Q: What does r2SCAN+rVV10 give for CuHg2AlTe4 (Pmn21)?
A: The volume per atom is 30.6 A^3/atom.

Q: What does r2SCAN+rVV10 give for Ba6Bi2P (P2_1/c)?
A: The volume per atom is 46.1 A^3/atom.

Q: What does r²SCAN give for Mg3Rh (P6_3/mmc)?
A: The volume per atom is 18.6 A^3/atom.
In the lab, Mg3Rh (P63cm) shows a volume of 18.62 Å³/atom (diffraction).

Q: What does r²SCAN give for B2 CoFe?
A: The volume per atom is 11.4 A^3/atom.
Experiment gives CoFe (Pm-3m) a volume of 11.66 Å³/atom (diffraction).

Task: estimate the r²SCAN result for Pt2RuSc4 (R-3m).
Answer: volume per atom 19.1 A^3/atom

Q: What does r²SCAN give for Sr2CeN2Cl2 (I4/mmm)?
A: The volume per atom is 22.0 A^3/atom.

Q: What does HSE give for Ag2La4Ru (C2/m) (under an applied pressure of 6 GPa)?
A: The volume per atom is 24.8 A^3/atom.

Task: estimate the r²SCAN result for NdO2PuSb2Zn2 (P4mm).
Answer: volume per atom 20.6 A^3/atom